Simulation summary

At the GGA-PBEsol level, TaCr2BC (Pmc21) shows a lowest optical-branch frequency at the BZ center (negative for an imaginary mode) of 41.43 cm-1. At the GGA-PBEsol level, MoRuIrO$_{6}$ (#156) ((0001) plane strained biaxially by -0.5%) shows a lowest optical-branch frequency at the BZ center (negative for an imaginary mode) of 149.3 cm-1. According to HSE, the (011) surface of Ca2Fe(PO4)2·4H2O (P-1) (ending in CaH over 2 O, from the bulk band edges) has a CBM depth below vacuum of -0.50 eV. At the r²SCAN level, potassium octafluororhenate(VI) (#62) shows a m*$_{DOS}$ (electrons) of 13 m0, a 300 K effective density of conduction-band states N$_{C}$ of 1.2e+21 per cm³, a gap to the next-higher conduction band in the same spin channel of 0.00 eV, a ΔE from CBM to opposite-spin CBM of 0.82 eV, a hole effective mass m$_{p}$* of 25 m0 and a m$_{dh}$* of 15 m0. According to HSE, a disordered solid solution of Mg$_{0.5}$Zn$_{0.5}$Se (#186) has a theoretical energy gap including spin-orbit interaction of 2.90 eV and a theoretical E$_{g}$ bowing factor of 0.35 eV. According to r²SCAN, MgCo$_{6}$AsP$_{3}$ (#187) has a total magnetic moment per atom of 0.00 μ_B/atom. As measured, Mo2N (phase not stated) has a band gap of 0 eV (a metal, no gap). According to HSE, dimolybdenum nitride (#194) has a theoretical band gap of 0.00 eV. According to r²SCAN, TaRu$_{7}$ (#187) has a Ta 5d PDOS per atom integrated over occupied states of 3.8, a Ta 5d-band center vs. E$_{F}$ (occupied states) of -2.77 eV, a Ru 4d PDOS per atom integrated over occupied states of 7.2 and a Ru 4d-band center vs. E$_{F}$ (occupied states) of -2.90 eV. At the r²SCAN level, Ag2SiS3 (Cmc21) (remark: signs depend on the cell's orientation) shows a piezoelectric stress coefficient e$_{15}$ of -0.23 C/m2, a piezoelectric stress coefficient e$_{24}$ of -0.23 C/m2, a piezoelectric stress coefficient e$_{31}$ of -0.21 C/m2, a piezoelectric stress coefficient e$_{32}$ of -0.12 C/m2 and a piezoelectric stress coefficient e$_{33}$ of 0.04 C/m2. At the r2SCAN-L level, Co4PtNi (P6/mmm) shows a theoretical band gap of 0.00 eV. According to r²SCAN, K2PaOsO6 (Fm-3m) has a largest sphere-integrated spin magnetic moment of 1.30 μB. At the r2SCAN+U level, Ag$_{2}$Co$_{2}$In(PO$_{4}$)$_{3}$ (#15) shows a theoretical minimum vertical gap between the valence and conduction bands of 2.04 eV. At the r2SCAN+rVV10 level, TbH2Br (R-3m) (at 600 K) shows a cubic anharmonic force as a percentage of the harmonic force at classical thermal displacements of 26, a percent of heat-carrying phonon scattering due to four-phonon processes of 11 and a coherence contribution to lattice thermal conductivity in percent of 6. At the r2SCAN with HSE06 band edges level, Cl on O's site in Bi2Mo3O12 (P21/c) (site 4e at 0.38 0.21 0.43) (remark: further charges may be stable) shows a zero-phonon transition energy for hole capture by the q = 0 defect of 2.86 eV, a Franck-Condon shift d$_{FC}$ for capture of a hole by a center of charge 0 of 0.89 eV, an average phonon energy for hole capture in charge state 0 of 67 meV, a classical hole capture barrier (q = 0) of 1.08 eV, an emission maximum assuming radiative hole capture by a center of charge 0 of 1.96 eV and a photoluminescence linewidth at 300 K for recombination of a valence-band hole with the defect in charge state 0 of 0.62 eV. At the r²SCAN level, Sc3Ag2In3 (P-62m) shows a V/N of 21.4 Å3/atom. According to r²SCAN, hexagonal ditantalum nitride (#162) has a V$_{zz}$(Ta) of -8.65 ×10²¹ V/m², a η of the EFG at Ta of 0.17, a magnitude of e²qQ/h at the Ta site of 663 MHz and a position of the highest-frequency peak in the tantalum NQR spectrum of 142 MHz. According to r2SCAN+rVV10 shifted to the HSE06 gap, CuAs$_{4}$S$_{3}$Cl (#57) has a static index of refraction (electronic only) of 2.66, an optical dielectric constant of 7.06, an index of refraction at 589 nm of 2.92, a birefringence in the long-wavelength limit of 0.150, a Δn at 589 nm of 0.184 and a direct-transition absorption onset at α = 1 × 10⁴ cm⁻¹ of 2.65 eV. According to r2SCAN and r2SCAN+rVV10, Si$_{2}$Te$_{3}$S (#8) (remark: signs depend on the cell's orientation) has a bare electronic contribution to r$_{11}$ of 1.65 pm/V, a bare electronic contribution to r$_{33}$ of -1.26 pm/V, a bare electronic contribution to r$_{31}$ of 0.95 pm/V, a bare electronic contribution to r$_{42}$ of -0.72 pm/V, a bare electronic contribution to r$_{23}$ of -0.43 pm/V and a bare electronic contribution to r$_{13}$ of -0.02 pm/V. According to r²SCAN, the (01$\bar{1}$5) facet of YHf$_{3}$N$_{4}$ (#166) has a work function of 2.40 eV. According to HSE, CaSc2ZrO6 (R-3) has an incompressibility of 109 GPa. According to r²SCAN, CrFe$_{2}$PtN (#123) has a Cr 3d PDOS per atom integrated over occupied states of 4.8, a Cr 3d-band center vs. E$_{F}$ (occupied states) of -2.74 eV, a Fe 3d PDOS per atom integrated over occupied states of 6.5, a Fe 3d-band center vs. E$_{F}$ (occupied states) of -3.58 eV, a Pt 5d PDOS per atom integrated over occupied states of 9.1 and a Pt 5d-band center vs. E$_{F}$ (occupied states) of -3.76 eV. According to HSE, EuCrTeO$_{6}$ (#163) has an optical dielectric constant of 3.93, a n of 1.98, a n$_{max}$ − n$_{min}$ of 0.102, a reflectance in the transparent region below the gap of 0.109 and an optical polarizability of 13.6 Å³ per formula unit. At the HSE level, a neutral missing Bi atom (VBi) in Au$_{2}$Ag$_{2}$SnBi (#107) (30-atom host supercell, chemical potentials taken from the elemental phases) (remark: doubtful: it includes the strain energy of another functional's geometry) shows an E$_{form}$ of 0.99 eV. According to HISS+SOC, C$_{5}$H$_{5}$ClIN (#11) has a theoretical minimum direct energy gap of 3.224 eV. In the lab, AlPO4 (I-4) shows a volume of 12.94 Å³/atom (diffraction). According to MACE-MPA-0 (machine-learned potential), aluminium phosphate (#82) has a V/N of 16.4 Å3/atom. At the r²SCAN level, TiTa$_{4}$Mo$_{5}$ (#123) (remark: metallic, and in good metals electrons carry most of the heat) shows a B/G of 3.98, a speed of longitudinal sound waves of 4.89 km s⁻¹, a transverse acoustic velocity of 2.12 km s⁻¹, a Debye-averaged speed of sound of 2.40 km s⁻¹, a T$_{D}$ of 281 K and a theoretical minimum κ$_{L}$ of 0.79 W m⁻¹ K⁻¹. At the r²SCAN level, Hf2ZrNi2Pd2As4 (Pm) shows a Hf 5d PDOS per atom integrated over occupied states of 3.1, a Hf 5d-band center vs. E$_{F}$ (occupied states) of -3.30 eV, a Zr 4d PDOS per atom integrated over occupied states of 3.1, a Zr 4d-band center vs. E$_{F}$ (occupied states) of -3.13 eV, a Ni 3d PDOS per atom integrated over occupied states of 8.9 and a Ni 3d-band center vs. E$_{F}$ (occupied states) of -2.38 eV. When TiCl3 (hexagonal) is measured, the density is 2.64 g/cm³ (298 K). According to r2SCAN+U+rVV10, titanium(III) chloride (#12) has a ΔE$_{hull}$ of 0.0 meV atom⁻¹ and a density of 2.64 g/cm³. According to r²SCAN, Ti$_{5}$VGa$_{6}$ (#71) has a worst-axis resistivity scaling figure of merit ρ$_{0}$ × λ of 25.6 ×10⁻¹⁶ Ω m². According to r2SCAN+rVV10, Cs$_{3}$ScNp$_{2}$S$_{6}$ (#12) has an electron effective mass along a of 0.37 m0, a conduction-band effective mass along b of 0.37 m0 and an electron effective mass perpendicular to the ab plane of 11 m0. According to r²SCAN, Ru$_{3}$ZnSi$_{2}$ (#123) has an incompressibility of 241 GPa. According to GGA-PBEsol, Ti$_{2}$InAl (#123) (+1.6% biaxial strain parallel to (100), zero out-of-plane strain) has a density of electronic states g(E) within roughly 0.2 eV on either side of the Fermi level of 0.858 states/eV per atom, a ⟨v$_{F}$⟩ of 3.046 10⁵ m/s, an energy relative to the unstrained structure of 7.217 meV atom⁻¹ and a mean biaxial stress (tension positive) of 4.016 GPa.